First-principles data

1. Sc3P2Se (space group I4/mmm, No. 139): r2SCAN interband imaginary permittivity ε″ at 3 eV 9.3, interband imaginary permittivity ε″ at 5 eV 8.8
2. KLa2NbO6 (space group C2/m, No. 12): r2SCAN max. phonon frequency 838 1/cm, frequency of the highest longitudinal optical (LO) mode at the Γ point 838 1/cm, mean phonon frequency 303 1/cm, θD (from mean phonon frequency) 581 K, largest gap in the phonon spectrum 57 1/cm, vibrational zero-point energy 56.3 meV per atom
3. P21/c Co2Al9(001) on P-4m2 InGaSb2(001) [zincblende (100)]: r²SCAN+rVV10 d_min (film–substrate) 2.35 Å, interfacial dipole shift 0.08 eV
4. ZnIn2Se2S2 (space group P1, No. 1): r²SCAN + SOC intrinsic carrier density at 900 K 1.1e+15 cm⁻³
5. Y3Zn2Al (space group P4/mmm, No. 123): r2SCAN G-modulus 39.9 GPa, elastic modulus 99.6 GPa, Poisson ratio (ν) 0.25, theoretical density 5.13 g/cc, bulk modulus 66.2 GPa, A^U 1.3
6. C12H32CuF2N4O4 (space group P-1): r²SCAN+rVV10 conduction-band effective mass 46.00 mₑ
7. Ti2W3Re2Os(11-20) surface (space group R-3m, No. 166): r2SCAN surface energy γ 3.3 J m⁻²
8. melt-quenched amorphous Si0.78Zr0.22O1.106N0.596: r²SCAN+rVV10 (remark: a learned potential made the glass) constant-volume specific heat (harmonic approximation, 100 K) 0.202 J/g·K, constant-volume specific heat (harmonic approximation, 150 K) 0.329 J/g·K, constant-volume specific heat (harmonic approximation, 200 K) 0.438 J/g·K, constant-volume specific heat (harmonic approximation, 250 K) 0.530 J/g·K, constant-volume specific heat (harmonic approximation, 300 K) 0.606 J/g·K, constant-volume specific heat (harmonic approximation, 400 K) 0.718 J/g·K
9. BaCuSi2P3 (space group P2_1/m, No. 11): r2SCAN fixed-lattice el-ph contribution to dE_g/dT at 300 K -0.29 meV/K, electron-phonon zero-point renormalization of the band gap (fixed lattice) -71 meV, constant-volume vibrational band-gap renormalisation at 300 K -130 meV
10. NaCHN4·H2O (space group Pmma, No. 51): r²SCAN+rVV10 G-modulus 12.0 GPa, elastic modulus 31.7 GPa, Poisson ratio (ν) 0.32, theoretical density 1.82 g/cc, bulk modulus 26.3 GPa, A^U 3.9
11. LaOS (201) with a tetragonal GeO2 (100) overlayer: r²SCAN+rVV10 work per unit area to separate the interface into two free surfaces 1.10 J m⁻², d_min (film–substrate) 1.82 Å, interfacial dipole shift 2.32 eV
12. Sr2Mg6Ge3 (space group P-62m, No. 189): r2SCAN CIE L* 75, a* value -4, colour coordinate b* -2, chroma (C*ab) 4
13. Na2Mg2(C2O4)3·2H2O (space group P2_1/c, No. 14): r²SCAN+rVV10 E_above_hull 72 meV per atom, cohesion energy 5.24 eV atom⁻¹, theoretical density 2.16 g/cc
14. Mg5PdPt4 (space group P4/mmm, No. 123): r2SCAN CIE L* 83, a* value 3, colour coordinate b* 1, chroma (C*ab) 3
15. Sn4S5 (space group I4/m, No. 87): HSE06 ΔHf -0.3 eV atom⁻¹
16. SrNi4Si (space group C2/m, No. 12): r2SCAN theoretical density 6.52 g/cc, energy above the lowest-energy combination of other phases 32 meV per atom, cohesion energy 4.49 eV atom⁻¹, total density of states (TDOS) at EF 0.56 per eV per atom
17. TlTaS3 (space group Pnma), interstitial Ta: HSE06 (remark: further charges may be stable) (2+/+) level relative to the valence band maximum 1.07 eV, (2+/+) level's depth below the conduction band minimum 0.02 eV, (+/0) level relative to the valence band maximum 1.09 eV, donor ionization energy (+/0) 0.00 eV
18. HfZr3O8 (space group P2/m): GAM (remark: doubtful) conduction-band effective mass 0.88 mₑ
19. CaZn2As2 (space group P-3m1, No. 164): PBEsol V/N 20 Å3/atom [measured: volume 21.03 Å³/atom (diffraction)]
20. La2Pt4AuSb3 (space group P-4m2, No. 115): r2SCAN optical reflectivity R at 450 nm 46 %, optical reflectivity R at 550 nm 49 %, optical reflectivity R at 633 nm 50 %, optical reflectivity R at 650 nm 50 %
21. Ti3Ni4Zn(0001) surface (space group R-3m, No. 166), outermost layer Zn, subsurface Ni and, on the other side, outermost layer Ni, subsurface Ti: r2SCAN mean surface energy γ 1.87 J m⁻², azimuthally averaged mean surface stress (tensile > 0) 0.6 N/m
22. Ba8Bi4O17 (space group P1): r2SCAN ΔHf -2.2 eV atom⁻¹
23. GeSb2Se7 (space group P-1): r²SCAN+rVV10 theoretical density 4.96 g/cc, energy above the lowest-energy combination of other phases 85 meV per atom, cohesion energy 3.01 eV atom⁻¹
24. Au (001) bonded to β-silicon nitride-type Si3N4 (0001): r²SCAN+rVV10 (remark: this method failed its lab check) reversible work per unit area to separate the interface into two free surfaces 1.00 J m⁻², Wad (capped at 2γ_metal) 1.00 J m⁻², contact angle θ 106 deg